Formula & Space group & System & Functional & Remark & Result & observed \\
\hline
Sc2ZrCu & P4/mmm & - & DFT-r2SCAN & - & hull distance 52 meV atom⁻¹; E_coh per atom 4.52 eV/atom; D(E_F) 0.94 per eV per atom; unenhanced Sommerfeld coefficient γ 8.88 mJ/(mol K²); ρ_calc 4.98 g/cm^3 & - \\
magnesium manganite (MgMn2O4) & I41/a & - & r2SCAN+U & - & constant-volume heat capacity at 50 K 9.8 J/(mol K); constant-volume heat capacity at 100 K 40.6 J/(mol K); constant-volume heat capacity at 200 K 98.7 J/(mol K); constant-volume heat capacity at 298 K 130.2 J/(mol K); constant-volume heat capacity at 600 K 161.0 J/(mol K); constant-volume heat capacity at 1000 K 169.4 J/(mol K) & - \\
TaWFe4 & F-43m & - & DFT-r2SCAN & - & hull distance 69 meV atom⁻¹; E_coh per atom 5.75 eV/atom; D(E_F) 0.50 per eV per atom; unenhanced Sommerfeld coefficient γ 7.02 mJ/(mol K²); ρ_calc 12.38 g/cm^3; formation energy per atom including spin-orbit coupling 0.019 eV/atom & - \\
palladium (Pd) & Im-3m & - & PBEsol+DMFT & - & electronic heat capacity coefficient 3.579 mJ/(mol K²) & Pd (Fm-3m): Sommerfeld coefficient 9.57 mJ/(mol K²) \\
Ni6Pd2N & Fm-3m & - & DFT-r2SCAN & - & hull distance 61 meV atom⁻¹; E_coh per atom 4.49 eV/atom; D(E_F) 1.21 per eV per atom; unenhanced Sommerfeld coefficient γ 25.65 mJ/(mol K²); ρ_calc 9.63 g/cm^3 & - \\
LaIrNi2 (11-20) & R3m & 8.4 Å thick film & PBEsol+DMFT & - & electronic heat capacity coefficient 22.556 mJ/(mol K²) & - \\
anti-Ruddlesden–Popper Ca4As2O & - & - & DFT-PBEsol & - & softest optical mode frequency at q = 0 (negative if unstable) 103.8 cm^-1; average linear thermal expansion coefficient at room temperature 16.17 ppm/°C; in-plane (⊥ c) coefficient of linear thermal expansion at room temperature 7.945 ppm/°C; linear expansion coefficient α_∥c at room temperature 32.63 ppm/°C; heat-capacity-weighted average of the mode Grüneisen parameters at room temperature 1.734; Cp (300 K) 164.92 J/(mol K) & - \\
SrCuIrO5 & C2/c & - & DFT-r2SCAN & - & hull distance 62 meV atom⁻¹; E_coh per atom 4.76 eV/atom; D(E_F) 0.17 per eV per atom; unenhanced Sommerfeld coefficient γ 3.20 mJ/(mol K²); ρ_calc 6.94 g/cm^3; formation energy per atom including spin-orbit coupling -1.391 eV/atom & - \\
BaLa2In2O7 & P42/mnm & - & DFT-r2SCAN & - & phonon contribution to the entropy (T = 50 K) 29 J/(mol K); phonon contribution to the entropy (T = 100 K) 95 J/(mol K); phonon contribution to the entropy (T = 200 K) 220 J/(mol K); phonon contribution to the entropy (T = 298 K) 316 J/(mol K); phonon contribution to the entropy (T = 600 K) 506 J/(mol K); phonon contribution to the entropy (T = 1000 K) 655 J/(mol K) & - \\
B20 FeGe & P213 & - & DFT-r2SCAN & - & constant-volume heat capacity at 50 K 11.0 J/(mol K); constant-volume heat capacity at 100 K 29.6 J/(mol K); constant-volume heat capacity at 200 K 43.0 J/(mol K); constant-volume heat capacity at 298 K 46.6 J/(mol K); constant-volume heat capacity at 600 K 49.0 J/(mol K); constant-volume heat capacity at 1000 K 49.6 J/(mol K) & heat capacity 51.7 J/(mol K) (cubic B20, single crystal, 298 K, heat-pulse calorimetry) \\
D022-TiGa3 & - & - & DFT-r2SCAN & - & hull distance 0.0 meV atom⁻¹; E_coh per atom 3.70 eV/atom; D(E_F) 0.33 per eV per atom; unenhanced Sommerfeld coefficient γ 3.08 mJ/(mol K²); ρ_calc 6.91 g/cm^3 & Sommerfeld coefficient 3.6 mJ/(mol K²) (tetragonal) \\
TaNbCo4Al6 & I4/mmm & - & PBEsol+DMFT & - & electronic heat capacity coefficient 21.74 mJ/(mol K²) & - \\
Rb2AgSb & Cmcm & - & r2SCAN+rVV10 & - & phonon contribution to the entropy (T = 50 K) 53.6 J/(mol K); phonon contribution to the entropy (T = 100 K) 108.8 J/(mol K); phonon contribution to the entropy (T = 200 K) 173.6 J/(mol K); phonon contribution to the entropy (T = 298 K) 212.4 J/(mol K); phonon contribution to the entropy (T = 600 K) 281.6 J/(mol K); phonon contribution to the entropy (T = 1000 K) 332.4 J/(mol K) & - \\
Ba6PS4 & Cmcm & - & r2SCAN+rVV10 & - & hull distance 46 meV atom⁻¹; E_coh per atom 4.69 eV/atom; D(E_F) 0.20 per eV per atom; unenhanced Sommerfeld coefficient γ 5.3 mJ/(mol K²); ρ_calc 4.31 g/cm^3 & - \\
non-crystalline BCNH (atomic ratio B:C:N:H = 46:15:10:29, density 1.851 g/cm³) & - & - & r2SCAN+rVV10 & a learned potential made the glass & phonon entropy S_ph (T = 300 K) 0.773 k_B per atom; zero-point energy (ZPE) 180 meV atom⁻¹ & - \\
Mg5ZnIn2 & P63/mmc & - & DFT-r2SCAN & - & hull distance 73 meV atom⁻¹; E_coh per atom 1.91 eV/atom; D(E_F) 0.28 per eV per atom; unenhanced Sommerfeld coefficient γ 5.36 mJ/(mol K²); ρ_calc 3.78 g/cm^3 & - \\
VIrCoAl (1 1 0) & F-43m & 8.3 Å thick film & PBEsol+DMFT & - & electronic heat capacity coefficient 13.212 mJ/(mol K²) & - \\
In12Sn3Sb & P4/mmm & - & DFT-r2SCAN & - & E_coh per atom 2.51 eV/atom; D(E_F) 0.45 per eV per atom; unenhanced Sommerfeld coefficient γ 17.0 mJ/(mol K²); ρ_calc 7.16 g/cm^3; formation energy per atom including spin-orbit coupling 0.057 eV/atom & - \\
HfTa3Mn8 & P3m1 & - & DFT-r2SCAN & - & E_coh per atom 4.75 eV/atom; D(E_F) 0.66 per eV per atom; unenhanced Sommerfeld coefficient γ 18.7 mJ/(mol K²); ρ_calc 11.04 g/cm^3; formation energy per atom including spin-orbit coupling -0.088 eV/atom & - \\
Rb5PdAuO2 & P4/mmm & - & r2SCAN+rVV10 & - & hull distance 57 meV atom⁻¹; E_coh per atom 2.76 eV/atom; D(E_F) 0.43 per eV per atom; unenhanced Sommerfeld coefficient γ 9.09 mJ/(mol K²); ρ_calc 4.44 g/cm^3; formation energy per atom including spin-orbit coupling -0.736 eV/atom & - \\
padmaite (BiPdSe) & - & - & DFT-r2SCAN & - & hull distance 0.0 meV atom⁻¹; E_coh per atom 3.38 eV/atom; D(E_F) 0.39 per eV per atom; unenhanced Sommerfeld coefficient γ 2.76 mJ/(mol K²); ρ_calc 9.55 g/cm^3; formation energy per atom including spin-orbit coupling -0.365 eV/atom & density 9.86 g/cm³ (padmaite) \\
vanadium disilicide (VSi2) & Fddd & - & PBEsol+DMFT & - & electronic heat capacity coefficient 4.482 mJ/(mol K²) & VSi2 (P6222): Sommerfeld coefficient 6.06 mJ/(mol K²) (low-temperature specific heat) \\
ZrVMo & Imma & - & r2SCAN, harmonic & - & edge wavenumber ratio ν_high/ν_low for the first gap in the r2SCAN lattice vibration spectrum (1 in the absence of a gap) 1; zero-point energy (r2SCAN) 33.4 meV atom⁻¹; vib. entropy (298 K, r2SCAN) 92.4 J/(mol K) & - \\
Y2Ir5Ga4 & Fmmm & - & DFT-r2SCAN & - & hull distance 75 meV atom⁻¹; E_coh per atom 5.71 eV/atom; D(E_F) 0.50 per eV per atom; unenhanced Sommerfeld coefficient γ 13.0 mJ/(mol K²); ρ_calc 11.9 g/cm^3; formation energy per atom including spin-orbit coupling -0.682 eV/atom & - \\